First-principles data

Within PBEsol, Zr2Ge (I4/mcm) is found to have an elastic stiffness constant C33 of 243.5 GPa, an elastic stiffness constant C44 of 110.2 GPa, a Hill-averaged Poisson ratio of 0.218, an aggregate compressional wave velocity VP of 5.862 km/s, an isotropic aggregate VS of 3.520 km/s and a θD from elastic constants of 431.2 K.

Within r2SCAN, the (10-11) facet of Zr3SiC2 (P63/mmc) is found to have a γ_surf of 2.10 J/m2.

C7H10CuF6NS2 (C2/c) was studied in r2SCAN+rVV10, where its b-axis electron effective mass equals 4.8 m₀ and its electron m* at 2° relative to the a axis equals 6.6 m₀.

C4H6I2S3 (P21/c) was studied in r2SCAN+rVV10, where its energy above the convex hull equals 80 meV/atom, its E_coh equals 3.85 eV atom⁻¹, its mass density equals 2.77 g/cc and its energy of formation including the spin-orbit interaction equals -0.047 eV atom⁻¹.

TlGe2VBr8 (P-3) was studied in HSE06, where its calculated min. direct gap equals 2.19 eV and its calculated energy gap including spin-orbit interaction equals 2.15 eV.

Within r2SCAN shifted to the HSE06 gap, IrRuKO6 (P312) is found to have a lowest photon energy with direct absorption coefficient α_dir ≥ 10 μm⁻¹ of 1.94 eV and a maximum theoretical PV efficiency for a 0.5-micrometer-thick absorber (direct absorption only) of 27.5 %.

Rb2BaSnO4 (I-4) was studied in r2SCAN, where its hole effective mass mh* in the (001) plane equals 4.9 m₀ and its hole mass parallel to the c-axis equals 42 m₀.

LaCa3H9 (Cm) was studied in r2SCAN, where its tensile modulus equals 84 GPa.

Al5N2As3 (R3m) was studied in PET-MAD-S 1.6 (machine-learned potential), where its lowest optical phonon frequency at Γ (imaginary shown as negative) equals 57.67 cm-1.

tetragonal La2O2Te(101)/hexagonal MgTe(10-10) was studied in r2SCAN+rVV10 with HSE06 band edges, where its barrier height for holes going from the film to the substrate equals 0.33 eV and its barrier height for electrons going from the substrate to the film equals -0.17 eV.

Ba2GaBiO (P21/m) was studied in r2SCAN+rVV10, where its Vzz(Ga) equals -10.7 ×10²¹ V/m², its gallium electric field gradient (EFG) asymmetry parameter equals 0.23, its modulus of the gallium nuclear quadrupole coupling e²Qq/h equals 44.4 MHz, its position of the highest-frequency peak in the gallium NQR spectrum equals 22.4 MHz, its Vzz(Bi) equals -40.1 ×10²¹ V/m² and its bismuth electric field gradient (EFG) asymmetry parameter equals 0.26.

Within r2SCAN, Bi2SnRh3 (Cmcm) is found to have a n(Bi 6s) per atom summed over filled states of 1.7, an occupied Bi 6s band centre relative to EF of -11.50 eV, a n(Bi 6p) per atom summed over filled states of 3.0 and an occupied Bi 6p band centre relative to EF of -3.67 eV.

Within vdW-DF-C09, Cr2CoSe4 (C2/m) (-1.5% biaxial strain in the (001) plane) is found to have a magnetic moment of 0.89 μ_B/atom.

As measured, PbZr0.5Ti0.5O3 (alloy, P4mm) has a refractive index of 2.54 (film, ellipsometry at 633 nm). As measured, PbZr0.5Ti0.5O3 (perovskite, P4mm) has an electronic permittivity of 5.64 (film, spectroscopic ellipsometry). Within r2SCAN, TiZrPb2O6 (P4mm) is found to have an ε∞ of 5.77, an ε_ionic of 106, a RI of 2.40, a birefringence magnitude of 0.067, a below-gap reflectance of 0.170 and an αe of 20.2 Å³ per formula unit.

Within r2SCAN, Re on GaAs(001) is found to have an interface energy per unit area of 1.68 J/m2.

Within r2SCAN, Li3Bi2NpSe6 (C2/m) is found to have a calculated min. direct gap of 1.39 eV and a calculated energy gap including spin-orbit interaction of 0.67 eV.